1. Hf2ZnO5 [Cmc21, #36]: r2SCAN volume 11.1 Å³ per atom
2. BiCu4Sr2As3 [P-4m2, #115]: r2SCAN wavelength (dip in reflectance) 630 nm, reflectance (dip in reflectance) 29 %
3. Sn2CaS4 [Pnma, #62]: r2SCAN+rVV10 shifted to the HSE06 gap computed onset above band gap 0.23 eV, onset of direct absorption at 10 per μm 2.43 eV, direct absorption at 589 nm 0.00 per μm, efficiency of an ideal solar cell 0.5 μm thick by direct absorption 15.7 %
4. LaAu4Al8Si [P4mm]: r2SCAN reflectance (450 nm) 49 %, reflectance (550 nm) 44 %, reflectance (633 nm) 45 %, reflectance (650 nm) 46 %
5. CuYSrSe3 [P21/m, #11]: r2SCAN+rVV10 nearest neighbours (Cu–Se) 2.48 Å, nearest neighbours (Y–Se) 2.80 Å, nearest neighbours (Sr–Se) 3.12 Å
6. Mg2Sc6CS [Fm-3m, #225]: r2SCAN plasma frequency 1.55 eV, rms Fermi velocity 1.78 ×10⁵ m/s, resistivity times mean free path 40.4 ×10⁻¹⁶ Ω m², spin polarisation of current 2 %
7. G-phase Co16Ta6Ge7: r2SCAN bulk modulus 221 GPa
8. ZnSrLi2F6 [R3, #146]: r2SCAN nearest neighbours (Li–F) 1.89 Å, nearest neighbours (Zn–F) 2.02 Å, nearest neighbours (Sr–F) 2.37 Å
9. orthorhombic SiP2 [Pbam]: r2SCAN+rVV10 shifted to the HSE06 gap refractive index at long wavelengths 3.01, electronic permittivity 9.06, refractive index at 589 nm 3.34, birefringence at long wavelengths 0.218, birefringence at 589 nm 0.224, onset of direct absorption at 1 per μm 2.19 eV
10. Al6N2P3As [Cm, #8]: PET-OMat-S (machine-learned potential) shear modulus (Hill average) 55.16 GPa, Young's modulus (Hill average) 139.1 GPa, Poisson's ratio (Hill average) 0.261, Vickers hardness (empirical estimate) 8.330 GPa, longitudinal speed of sound in a polycrystal 7.679 km/s, transverse speed of sound in a polycrystal 4.367 km/s
11. AuCu12Pt3 [P4/mmm, #123]: r2SCAN states at the Fermi level 0.29 per eV per atom
12. Cu2SrF6 [C2/m, #12]: r2SCAN formation energy -2.61 eV per atom
13. CuIn5S8 [F-43m]: HSE06 computed band gap 1.16 eV; vs experimental value: CuIn5S8 (alloy, Fd-3m): band gap 1.28 eV (300 K, photoresponse edge of a surface barrier)
14. InPtCa [P-62m, #189]: r2SCAN resistivity times mean free path along worst axis 19.7 ×10⁻¹⁶ Ω m²
15. K2SbCl5 [P21/c, #14]: r2SCAN+rVV10 energy above hull 0.0 meV/atom, cohesive energy 3.14 eV/atom, density 2.81 g/cm³, formation energy with spin-orbit coupling -1.732 eV/atom
16. MnCoKCl5 [C2/c, #15]: r2SCAN+U+rVV10 field gradient Vzz (K) 1.96 ×10²¹ V/m², field gradient's asymmetry (K) 0.21, quadrupole coupling size (K) 2.85 MHz, highest NQR line (K) 1.44 MHz, field gradient Vzz (Co) -1.93 ×10²¹ V/m², field gradient's asymmetry (Co) 0.84
17. NbW4MoC6 [P-6m2], neutral W vacancy (site 2 of 2), 48-atom cell: PBEsol density of states within about 0.4 eV of the Fermi level 0.288 states/eV per atom
18. VIrAl2 [Fm-3m]: r2SCAN+SOC orbital moments (spins along a, V) 0.044 μB, orbital moments (spins along a, Ir) 0.010 μB, orbital moments (spins along a, Al) -0.002 μB
19. monoclinic HfO2 [P21/c, #14], F in an interstitial position next to Zr substituting for Hf: HSE06 (remark: the host may rearrange around Zr_Hf–F_i(0); Zr_Hf–F_i can rearrange into a lower defect) transition level above valence band (0/-1) 1.27 eV, transition level below conduction band (0/-1) 4.42 eV
20. Rh2O3 [Pbcn], Mn on Rh's site: r2SCAN with HSE06 band edges (remark: further charges may be stable) emission width at 300 K (electron capture at charge +1) 0.26 eV
21. ZnCuP2O7 [P-1, #2]: r2SCAN shifted to the HSE06 gap refractive index at 589 nm (at 32° from c) 1.65, refractive index at 589 nm (at 50° from b) 1.77, refractive index at 589 nm (at 40° from b) 1.79
22. uklonskovite (NaMg(SO4)F·2H2O): HSE06 formation energy -1.77 eV per atom
23. WSeS [P-3m1, #164], electrons in the conduction band: HSE06+SOC Seebeck coefficient at 600 K (doping 1e+18 per cm³) -664 μV/K, Seebeck coefficient at 600 K (doping 1e+19 per cm³) -466 μV/K, Seebeck coefficient at 600 K (doping 1e+20 per cm³) -273 μV/K, Seebeck coefficient at 600 K (doping 1e+21 per cm³) -116 μV/K
24. ZnTe(001)–Gd interface: r2SCAN interface energy -2.41 J/m²